First-principles data

Crystal, Space group, Case, Functional, Remark, Result, measured
Ca₂H(BH₄)₃, Pm, -, HSE06 hybrid DFT, -, calculated band-gap energy 4.82 eV, -
RuCuAl, F4̄3m, -, DFT (PBEsol), -, mean atomic volume 14.7 A^3/atom, -
HfTiO4, P2/c, -, DFT (PBE), -, mean atomic volume 12.9 A^3/atom, -
CoSe, P3̄m1, "double counting: fixed, kelvin: 600", "PBEsol+DMFT at 600 K with a fixed double counting, paramagnetic", -, mass enhancement m*/m from DFT+DMFT 2.2; coefficient of the T-linear electronic heat capacity per formula unit in DMFT 10.4 mJ/(mol K²); largest long-lived local moment along one axis in paramagnetic DMFT 0.7 μ_B; maximum DMFT instantaneous local moment √⟨m_z²⟩ 1.70 μ_B, -
β-tin Si, I41/amd, -, LDA (VWN), -, calculated band-gap energy 0.00 eV, Si (Fd-3m): band gap = 1.11 eV (indirect)
Pr₂CuIn, Fm3̄m, -, r2SCAN meta-GGA, -, mass density 7.02 g/cm3; density of states at the Fermi energy 0.905 per eV per atom, -
zincblende AlSb, -, -, PBE+D3(BJ), -, calculated band-gap energy 1.25 eV, band gap = 1.65 eV (indirect)
NaLaCu₂Sb₂, P6̄m2, -, isotropic Eliashberg theory in r²SCAN, -, "superconducting critical temperature Tc (isotropic Migdal–Eliashberg, r2SCAN) 0.0 K", -
Cs₂RhN₂, P3̄m1, -, r2SCAN meta-GGA, -, mean atomic volume 28.0 A^3/atom, -
Li₃Mg₂Hg₂, R3̄m, -, r2SCAN meta-GGA, -, mean atomic volume 19.2 A^3/atom, -
TiO, P6̄m2, "(112̄0) face, 8.4 Å film", DFT-LDA, -, work function φ 3.48 eV, TiO (phase not stated): work function = 4.7 eV (photoemission spectroscopy)
YCuTe₂, P6₃mc, -, r²SCAN+rVV10, -, calculated band-gap energy 0.74 eV, "YCuTe2 (low-temperature trigonal, P-3m1): band gap = 0.6 eV (ceramic)"
PdAu, R3̄m, -, r2SCAN meta-GGA, -, total magnetic moment per atom 0.00 μ_B/atom, -
MoSi2-type AlAu₂, I4/mmm, "(0 0 1) face, 17.5 Å film", DFT (PBE), doubtful, electronic density of states near the Fermi level (within about 0.2 eV) 0.253 states/eV per atom, -
SiGe, R-3m, "(0001) surface, 19.4 Å film, hydrogen-capped", DFT-LDA, -, surface ionization potential (IP) 4.67 eV, -
Ge₂PoO₆, P3̄1m, -, an optimally tuned hybrid (PBE-based), -, optimally tuned αSR 23.7 %; spread of the Wannier function used for tuning 0.89 Å², -
BaMg3Te, P-6m2, "wavelength: 532, thickness: 10", "PBEsol, from the optical spectrum", -, "ωp,intra 2.10 eV", -
PbHfO₃, Pnma, -, DFT (PBE), -, mass density 10.12 g/cm3; decomposition energy (negative if stable) 15 meV atom⁻¹; E_coh per atom 6.25 eV atom⁻¹, -
Sr₂MnO₂Cl₂, I4/mmm, -, r²SCAN+U, -, mass density 4.23 g/cm3, -
RuCoSi, F4̄3m, -, DFT (PBEsol), -, total magnetic moment per atom 0.47 μ_B/atom, -
Sr₃As₈P₆, P2₁/c, -, HSE06 hybrid DFT, -, calculated band-gap energy 1.95 eV, -
Eu₂Mn₂S₃I₂, P3̄m1, -, DFT (PBE), -, ΔEf -1.20 eV atom⁻¹, -
CaZn₂As₂, P3̄m1, on the lattice of CaZn2P2, DFT-LDA, -, calculated band-gap energy 0.69 eV, -
β-GaO(OH), Pmn2₁, -, HSE06 hybrid DFT, -, calculated minimum vertical gap between the valence and conduction bands 5.20 eV; mass density 5.39 g/cm3; decomposition energy (negative if stable) 20 meV atom⁻¹, "GaO(OH) (orthorhombic, Pnma): density = 5.2 g/cm³; GaO(OH) (α, orthorhombic, Pnma): optical gap = 5.27 eV (direct allowed, sol-gel film on quartz annealed at 300 C, UV-VIS absorption)"